First-principles data

CdAu2F8 (space group P4/mcc)
functional: r2SCAN meta-GGA
root-mean-square displacement of Cd along one axis at 0 K: 0.039 Å
root-mean-square displacement of Au along one axis at 0 K: 0.034 Å
root-mean-square displacement of F along one axis at 0 K: 0.067 Å

Pd5CuHg3 (space group Cmmm)
functional: r2SCAN meta-GGA
compression modulus: 141 GPa

Ga4SnTe7 (space group Pc)
functional: r2SCAN+rVV10
hull distance: 14 meV atom⁻¹
cohesive energy (E_coh): 3.12 eV per atom
mass density: 5.35 g cm⁻³
ΔHf (incl. SOC): -0.348 eV per atom

Cr3Si (space group Pm-3n)
functional: r2SCAN meta-GGA
mass density: 6.67 g cm⁻³
energy relative to competing phases: -17 meV atom⁻¹
cohesive energy (E_coh): 3.94 eV per atom
DOS(EF): 0.58 per eV per atom
experimental value: density = 6.52 g/cm³ (A15, pycnometric)

Sr2Ni3RhGe4 (space group P-4m2)
functional: r2SCAN meta-GGA
compression modulus: 97 GPa

SrCaGe (space group P-62m)
functional: r2SCAN meta-GGA
hull distance: 42 meV atom⁻¹
cohesive energy (E_coh): 3.27 eV per atom
mass density: 3.62 g cm⁻³

TaIrSi (space group F-43m), (001)-plane biaxial strain: -1.5%
functional: WC
mean atomic volume: 17.0 Å³/atom
experimental value: unstrained TaIrSi (Pnma): volume = 14.64 Å³/atom (diffraction)

sillimanite (Al2SiO5)
functional: r2SCAN meta-GGA
formation enthalpy: -3.20 eV per atom
experimental value: formation enthalpy = -2587.8 kJ/mol (sillimanite, 298 K)

BaAg2Sn2 (space group I4/mmm)
functional: r2SCAN meta-GGA
average phonon frequency of the Ba atoms: 80 cm⁻¹
average phonon frequency of the Ag atoms: 83 cm⁻¹
average phonon frequency of the Sn atoms: 105 cm⁻¹

rock-salt TaC (space group Fm-3m), -1.6% biaxial strain in the (110) plane
functional: N12
remark: doubtful
energy relative to the unstrained structure: 12.90 meV atom⁻¹

Al2SnS4 (space group Cccm), conduction electrons
functional: r2SCAN with spin–orbit coupling
peak τ-scaled power factor σS²/τ at 300 K: 5.5 ×10¹⁰ W/(m K² s)
peak τ-scaled power factor σS²/τ at 600 K: 17 ×10¹⁰ W/(m K² s)
peak τ-scaled power factor σS²/τ at 900 K: 29 ×10¹⁰ W/(m K² s)

TiSnO4 (space group Cmmm)
functional: r2SCAN meta-GGA
CBM effective mass: 0.79 m0

Pb4SnS4Se (space group R-3m), (0001)-plane biaxial strain: +2%
functional: DFT (PBEsol)
mean atomic volume: 26.3 Å³/atom

YZr2Rh (space group P4mm)
functional: HSE06 hybrid DFT
remark: doubtful: it relaxed to a cell whose proportions differ from the given one's by over 8%
lowest optical-branch frequency at the BZ center (negative for an imaginary mode): 70.49 cm⁻¹

Cu2B2SeS3 (space group C2), N on Se's site
functional: HSE06 hybrid DFT
acceptor ionization energy (0/-1): 0.09 eV
Ec − ε(0/-1): 2.48 eV

BeSe2 (space group Pnnm), 2 GPa
functional: r2SCAN meta-GGA
mean atomic volume: 17.3 Å³/atom